Computed values

formula  space group  case  theory  remark  result  experiment
CsRbTe  P4/nmm, no. 129  neutral Rb on the Cs site, supercell size: 24 atoms  HSE06 hybrid DFT  -  theoretical widest gap near the Fermi level 2.587 eV; theoretical gap between filled and empty levels 2.587 eV  -
σ-Ni<sub>2</sub>P<sub>2</sub>O<sub>7</sub>  P2<sub>1</sub>/c, no. 14  neutral Ni vacancy defect, supercell size: 44 atoms  r²SCAN+rVV10  not the ground state  theoretical widest gap near the Fermi level 2.098 eV; theoretical gap between filled and empty levels 0.000 eV  -
BaCa<sub>2</sub>MgSe<sub>4</sub>  Cmcm, no. 63  I replacing Se (next to 2 Mg), 12.5% I doping  MS1  -  theoretical widest gap near the Fermi level 2.154 eV; theoretical gap between filled and empty levels 0.000 eV  -
TlFeF<sub>6</sub>  R-3, no. 148  neutral F self-interstitial, supercell size: 32 atoms  HSE06 hybrid DFT  doubtful  theoretical widest gap near the Fermi level 1.870 eV  -
w-BN  P6<sub>3</sub>mc, no. 186  Cl replacing N, 2.78% Cl doping  SCAN+rVV10  doubtful: the cell's symmetry or starting geometry may have kept it from a lower structure  theoretical widest gap near the Fermi level 4.368 eV; theoretical gap between filled and empty levels 0.000 eV  undoped BN (phase not stated): band gap = 6.4 eV (300 K, indirect)
InGa<sub>7</sub>N<sub>8</sub>  Pm, no. 6  Al replacing Ga (site 2 of 7), site fraction 1/14  HSE06 hybrid DFT  -  theoretical widest gap near the Fermi level 2.681 eV; theoretical gap between filled and empty levels 2.681 eV  -
rhombohedral BiFeO<sub>3</sub>  R3c, no. 161  Rh replacing Bi, site fraction 1/8  mBEEF  -  theoretical widest gap near the Fermi level 1.527 eV; theoretical gap between filled and empty levels 1.527 eV  -
Mg<sub>2</sub>CdZnO<sub>4</sub>  P4/mmm, no. 123  neutral O vacancy defect (next to 1 Cd, 3 Mg and 2 Zn), supercell size: 32 atoms  r2SCAN meta-GGA  -  theoretical widest gap near the Fermi level 1.672 eV; theoretical gap between filled and empty levels 1.672 eV  -
tungstenite (WS<sub>2</sub>)  P6<sub>3</sub>/mmc, no. 194  C replacing S, site fraction 1/16  PBE0-1/3  doubtful  theoretical widest gap near the Fermi level 1.634 eV; theoretical gap between filled and empty levels 1.634 eV  undoped WS2 (2H, P63/mmc): band gap = 1.3 eV (bulk)
Ga<sub>7</sub>P<sub>2</sub>As<sub>5</sub>  Cm, no. 8  neutral As on the P site (site 2 of 2), supercell size: 28 atoms  r²SCAN+rVV10  -  theoretical widest gap near the Fermi level 1.359 eV; theoretical gap between filled and empty levels 1.359 eV  -
AgP<sub>3</sub>O<sub>8</sub>  C2/m, no. 12  Pt replacing Ag, site fraction 1/4  HSE06 hybrid DFT  -  theoretical widest gap near the Fermi level 2.383 eV; theoretical gap between filled and empty levels 2.383 eV; net spin moment of the cell 1 μB  -
TlSnCl<sub>3</sub>  R-3, no. 148  neutral Tl vacancy defect, supercell size: 30 atoms  HISS  -  theoretical widest gap near the Fermi level 3.206 eV; theoretical gap between filled and empty levels 1.097 eV; net spin moment of the cell 1 μB; largest spin moment on one atom 0.273 μB  -
β-ZrMo<sub>2</sub>O<sub>8</sub>  -  W replacing Mo, site fraction 1/8  r²SCAN+rVV10  doubtful: the cell isn't fully relaxed  theoretical widest gap near the Fermi level 3.371 eV; theoretical gap between filled and empty levels 3.371 eV  -
GeSi2  Pmna  B substituting for Si (next to 4 Si), 1 in 16  BLYP  doubtful: the k-points may have missed a band edge, or a crossing of bands  theoretical widest gap near the Fermi level 0.597 eV  -
zinc-blende InP  F-43m  As substituting for In, 1 in 16  TPSSh  -  theoretical widest gap near the Fermi level 0.964 eV; theoretical gap between filled and empty levels 0.964 eV  undoped InP (cubic (-43m), F-43m): band gap = 1.35 eV
MgZn<sub>2</sub>O<sub>3</sub>  P-3m1, no. 164  Ga replacing Zn (site 2 of 2), site fraction 1/16  r2SCAN meta-GGA  -  theoretical widest gap near the Fermi level 2.025 eV; theoretical gap between filled and empty levels 0.000 eV  MgZn2O3 (alloy, P63mc): band gap = 3.99 eV (film, optical transmission)